Ruddlesden-Popper K3Zn2F7, Ba incorporated on the K sublattice (Ba_K), 2a site at x = 0, y = 0, z = 0, growth conditions giving the lowest defect formation energy by r²SCAN with HSE06 band edges (remark: further charges may be stable) => formation energy with Fermi level at valence band top (charge +1) -3.93 eV
Ni4RhPd4 in I4/mmm by r2SCAN meta-GGA => nearest neighbours (Ni–Pd) 2.60 Å, nearest neighbours (Rh–Pd) 2.60 Å
monoclinic Bi4Ti3O12, Al incorporated on the Ti sublattice (Al_Ti), 2a site at x = 0.58, y = 0.25, z = 0.36, growth conditions giving the lowest defect formation energy by r²SCAN with HSE06 band edges (remark: further charges may be stable) => formation energy with Fermi level at valence band top (charge +3) -0.38 eV, formation energy with Fermi level at valence band top (charge +2) 0.31 eV, formation energy with Fermi level at valence band top (charge +1) 0.96 eV, formation energy with Fermi level at valence band top (charge -1) 1.98 eV
Si(100) (Fd-3m) covered by Li2AgSb(110) (F-43m), coincidence cell 2 by r²SCAN+rVV10 => work of separation 1.58 J/m², shortest distance across 2.49 Å, interface dipole -0.613 eV
lanthanum uranium oxide LaU2O6 in P21 by r²SCAN+U => nearest neighbours (U–O) 2.13 Å, nearest neighbours (La–O) 2.44 Å
MgSO4·H2O in C2/c, interstitial O (O_i) by DD-RSH-CAM => transition level above valence band (-1/-2) 6.88 eV, transition level below conduction band (-1/-2) 3.91 eV
MgMn2Rh2P4 in P21/m by r²SCAN+rVV10 => energy of formation -0.64 eV/atom
AlB2-type TaB2 in P6/mmm, +1.2% shear strain between [0001] and [11-20] by r2SCAN meta-GGA => theoretical band gap 0.00 eV; vs experimental value: unstrained TaB2 (P6/mmm): band gap = 0 eV (metallic, no gap)
cesium yttrium cadmium telluride CsYCdTe3 in Cmcm by r²SCAN+rVV10 => nearest neighbours (Cd–Te) 2.79 Å, nearest neighbours (Y–Te) 3.12 Å, nearest neighbours (Cs–Te) 3.81 Å
CsCl-type RbI in Pm-3m by HSE06 hybrid DFT => theoretical band gap 4.56 eV; vs experimental value: RbI (rocksalt, Fm-3m): band gap = 6.1 eV
Sr2Pd3CuSi2 in P3m1 by r2SCAN meta-GGA => reflectance (450 nm) 42 %, reflectance (550 nm) 49 %, reflectance (633 nm) 70 %, reflectance (650 nm) 72 %
intermetallic Pt2Al in Pnma by r2SCAN meta-GGA => density 15.84 g/cm³, energy above competing phases -13 meV/atom, cohesive energy 5.88 eV/atom, states at Fermi level 0.36 per eV per atom
intermetallic CrAl in Fd-3m by HSE06 hybrid DFT => energy of formation -0.13 eV/atom
NaMnFe2(PO4)3 in C2/c by r²SCAN+U and HSE06 => static permittivity 10.0
rock-salt EuS by optB86b-vdW => volume 24.2 Å³/atom; vs experimental value: volume = 26.58 Å³/atom (diffraction)
PuBi in Fm-3m, (110) surface, 11.1 Å film by PBEsol+SOC (remark: not the ground state) => work function 3.57 eV
intermetallic YHfIr2 in P4/mmm by r2SCAN meta-GGA => elastic constant (C11) 232 GPa, elastic constant (C12) 122 GPa, elastic constant (C13) 138 GPa, elastic constant (C33) 263 GPa, elastic constant (C44) 60.7 GPa, elastic constant (C66) 63.7 GPa
alpha-SnS by r²SCAN+rVV10 => elastic constant (C44) 27.4 GPa, elastic constant (C55) 23.8 GPa, elastic constant (C66) 34.2 GPa
intermetallic Mg3Zn2Sn in P4/mmm by r2SCAN meta-GGA => plasma frequency 8.47 eV, rms Fermi velocity 12.6 ×10⁵ m/s, resistivity times mean free path 9.23 ×10⁻¹⁶ Ω m², lowest plasma frequency 7.74 eV, highest plasma frequency 8.81 eV, resistivity times mean free path along best axis 8.79 ×10⁻¹⁶ Ω m²
C12H8N4O9 in P-1 by r²SCAN+rVV10 => mean electron mass 7.20 m_e
Al3BC in P63cm by HSEsol => theoretical least direct gap 1.92 eV, density 2.90 g/cm³, energy above competing phases -65 meV/atom
NaCl-type MgSe, -1% isotropic strain within the (001) plane by WC => energy relative to the unstrained cell 1.945 meV/atom, mean in-plane stress, positive in tension -1.519 GPa
lanthanum zinc oxide La2Zn2O5 in Pnma by r2SCAN meta-GGA => highest polar longitudinal frequency 593 cm-1
a-Fe-Co-B-Al (31 at.% Co, 20 at.% B and 10 at.% Al, balance Fe) by r2SCAN meta-GGA (remark: a learned potential made the glass) => harmonic heat capacity (100 K) 0.230 J/(g K), harmonic heat capacity (150 K) 0.336 J/(g K), harmonic heat capacity (200 K) 0.403 J/(g K), harmonic heat capacity (250 K) 0.445 J/(g K), harmonic heat capacity (300 K) 0.473 J/(g K), harmonic heat capacity (400 K) 0.506 J/(g K)